MnFe8 [No. 139] by r²SCAN, harmonic, at constant volume → constant-volume heat capacity at 298 K (r2SCAN, harmonic approximation) 204.3 J/(mol K)
YbGa4 [C2/m] by r²SCAN → energy above the ground-state hull 0.0 meV/atom, cohesive energy 3.10 eV per atom, density of states at the Fermi level 0.24 per eV per atom, bare electronic specific heat coefficient γ 2.80 mJ/(mol K²), calculated density 7.76 g/cc, SOC-corrected formation energy -0.417 eV per atom
LiSr3As2H [No. 62] by r²SCAN → Cv (T = 50 K) 57.4 J/(mol K), Cv (T = 100 K) 104.3 J/(mol K), Cv (T = 200 K) 135.1 J/(mol K), Cv (T = 298 K) 149.1 J/(mol K), Cv (T = 600 K) 165.2 J/(mol K), Cv (T = 1000 K) 170.8 J/(mol K)
Pd(NO3)2 [P21/c] by r²SCAN+rVV10 → Cv (T = 50 K) 28.8 J/(mol K), Cv (T = 100 K) 65.7 J/(mol K), Cv (T = 200 K) 108.0 J/(mol K), Cv (T = 298 K) 135.0 J/(mol K), Cv (T = 600 K) 183.6 J/(mol K), Cv (T = 1000 K) 206.1 J/(mol K)
NbTaAl [P63/mmc] by PBEsol+DMFT → electronic specific heat coefficient 5.595 mJ/(mol K²)
amorphous (SiO2)0.953(La2O3)0.047 by r²SCAN+rVV10 (remark: a learned potential made the glass; the cells have voids) → phonon entropy at 300 K 1.80 k_B per atom, zero-point vibrational energy (ZPVE) 101 meV/atom
CaZnGa2Al [No. 119] by r²SCAN → energy above the ground-state hull 0.0 meV/atom, cohesive energy 3.00 eV per atom, density of states at the Fermi level 0.18 per eV per atom, bare electronic specific heat coefficient γ 2.15 mJ/(mol K²), calculated density 4.73 g/cc
La2Co2Cl [No. 187] by r²SCAN → energy above the ground-state hull 0.0 meV/atom, cohesive energy 4.56 eV per atom, density of states at the Fermi level 0.60 per eV per atom, bare electronic specific heat coefficient γ 7.10 mJ/(mol K²), calculated density 6.02 g/cc
La6Ru2RhPt [No. 146] by r²SCAN → energy above the ground-state hull 60 meV/atom, cohesive energy 5.28 eV per atom, density of states at the Fermi level 0.51 per eV per atom, bare electronic specific heat coefficient γ 12.1 mJ/(mol K²), calculated density 7.51 g/cc, SOC-corrected formation energy -0.536 eV per atom
GeSiS2Se2 [No. 5] by PET-OMAD-S (machine-learned potential) → lowest Γ-point phonon frequency excluding acoustic modes (imaginary reported as negative) 56.04 cm^-1, linear CTE α_avg (300 K) 10.05 ×10⁻⁶ K⁻¹, Grüneisen coefficient at a temperature of 300 K 0.331, Cp at 300 K 133.14 J/(mol K), entropy (298.15 K) 190.98 J/(mol K)
LiBa2ReN4 [No. 11] by r²SCAN → Cv (T = 50 K) 42.4 J/(mol K), Cv (T = 100 K) 82.4 J/(mol K), Cv (T = 200 K) 129.6 J/(mol K), Cv (T = 298 K) 154.4 J/(mol K), Cv (T = 600 K) 184.0 J/(mol K), Cv (T = 1000 K) 193.6 J/(mol K)
RhSnTe4 [C2/m] by r²SCAN+rVV10 → energy above the ground-state hull 50 meV/atom, cohesive energy 3.52 eV per atom, density of states at the Fermi level 0.47 per eV per atom, bare electronic specific heat coefficient γ 6.72 mJ/(mol K²), calculated density 7.20 g/cc, SOC-corrected formation energy -0.303 eV per atom
Mn5GaS8 [No. 216] by r²SCAN → energy above the ground-state hull 32 meV/atom, cohesive energy 3.97 eV per atom, density of states at the Fermi level 0.41 per eV per atom, bare electronic specific heat coefficient γ 13.6 mJ/(mol K²), calculated density 3.78 g/cc
FeNi4Zn [No. 12] by r²SCAN → energy above the ground-state hull 96 meV/atom, cohesive energy 4.20 eV per atom, density of states at the Fermi level 0.89 per eV per atom, bare electronic specific heat coefficient γ 12.60 mJ/(mol K²), calculated density 8.88 g/cc
ZnNbF6 [Pnma] by PET-OMat, harmonic, on a structure that the potential relaxed and DFT didn't → ω_upper/ω_lower of the lowest phonon gap (MLIP, 1 if none) 1.04, zero-point energy from a machine-learned potential 49.8 meV/atom, vibrational entropy at 298 K from a machine-learning potential 188.0 J/(mol K)
a-B4C (density 1.972 g/cm³) by r²SCAN+rVV10 (remark: a learned potential made the glass) → phonon entropy at 300 K 0.959 k_B per atom, zero-point vibrational energy (ZPVE) 121 meV/atom
AgIrF5 [No. 15] by r²SCAN → Cv (T = 50 K) 46.2 J/(mol K), Cv (T = 100 K) 84.7 J/(mol K), Cv (T = 200 K) 126.7 J/(mol K), Cv (T = 298 K) 146.3 J/(mol K), Cv (T = 600 K) 165.9 J/(mol K), Cv (T = 1000 K) 171.5 J/(mol K)
CaRuGe3 [No. 107] by r²SCAN → energy above the ground-state hull 87 meV/atom, cohesive energy 4.40 eV per atom, density of states at the Fermi level 0.51 per eV per atom, bare electronic specific heat coefficient γ 6.05 mJ/(mol K²), calculated density 6.14 g/cc
M'-type LuTaO4 by GGA-PBEsol → linear CTE α_avg (300 K) 9.263 ×10⁻⁶ K⁻¹, Grüneisen coefficient at a temperature of 300 K 1.436, Cp at 300 K 115.68 J/(mol K), entropy (298.15 K) 122.04 J/(mol K)
AlVO4 [P3121], element: V by a learned potential, harmonic, on a structure that the potential relaxed and DFT didn't → ω_upper/ω_lower of the lowest phonon gap (MLIP, 1 if none) 1.05, zero-point energy from a machine-learned potential 84.7 meV/atom, vibrational entropy at 298 K from a machine-learning potential 110.4 J/(mol K), V phonon band center (MLIP) 428 cm^-1
Sc2RhGa5 [I4/mmm] by r²SCAN → energy above the ground-state hull 111 meV/atom, cohesive energy 4.06 eV per atom, density of states at the Fermi level 0.45 per eV per atom, bare electronic specific heat coefficient γ 8.48 mJ/(mol K²), calculated density 6.91 g/cc
L12 PtNi3 [Pm-3m], (111) surface, 4.2 Å film by PBEsol+DMFT → electronic specific heat coefficient 131.40 mJ/(mol K²)
kesterite Cu2ZnSnS4 by r²SCAN → 300 K volume 20.05 Å^3/atom, density at 300 K 4.55 g/cc, static bulk modulus 77 GPa, bulk modulus (0 K) 75 GPa, bulk modulus (300 K) 74 GPa, Cp at 300 K 184.0 J/(mol K); vs measured: volume = 20.02 Å³/atom (293 K, diffraction), density = 4.56 g/cm³ (kesterite), bulk modulus = 74 GPa (ordered kesterite, 300 K, high-pressure powder XRD), heat capacity = 190 J/(mol K) (polycrystal, 295 K, relaxation calorimetry)
Ag2S [No. 19] by r²SCAN, harmonic → ω_upper/ω_lower of the lowest phonon gap (r2SCAN, 1 if none) 1.42, E_ZPE (r2SCAN) 22.9 meV/atom, harmonic vibrational entropy at 298 K from r2SCAN 135.6 J/(mol K); vs measured: Ag2S (acanthite, P21/c): standard entropy = 142.9 J/(mol K) (298.15 K)